orthorhombic KClO3 (space group Pnma) was studied in HSE06, where its electronic permittivity equals 2.19, its refractive index equals 1.48, its birefringence equals 0.076, its reflectance below the gap equals 0.037 and its electronic polarisability equals 5.77 Å³ per formula unit. In the lab, KClO3 (P21/m) shows a size of the birefringence of 0.115 (at 589 nm). In the lab, KClO3 (monoclinic, P21/m) shows a refractive index of 1.409 (at 589 nm, lower of two listed indices). berlinite-type GaPO4 was studied in HSE06, where its electronic permittivity equals 2.53, its refractive index equals 1.59, its birefringence equals 0.020, its reflectance below the gap equals 0.052 and its electronic polarisability equals 6.20 Å³ per formula unit. As measured, GaPO4 (P3121) has an electronic permittivity of 2.57 (optical) and a refractive index of 1.603 (quartz type, at 589 nm). double perovskite Ba2CaIrO6 was studied in HSE06, where its electronic permittivity equals 4.88, its refractive index equals 2.21, its birefringence equals 0.000, its reflectance below the gap equals 0.142 and its electronic polarisability equals 19.7 Å³ per formula unit. cubic PbF2 (space group Fm-3m) (at the r2SCAN geometry) was studied in r2SCAN with independent particles and HSE06's gap, where its electronic permittivity equals 3.25. Experimentally, it has an electronic permittivity of 2.9 (fluorite, approximate value).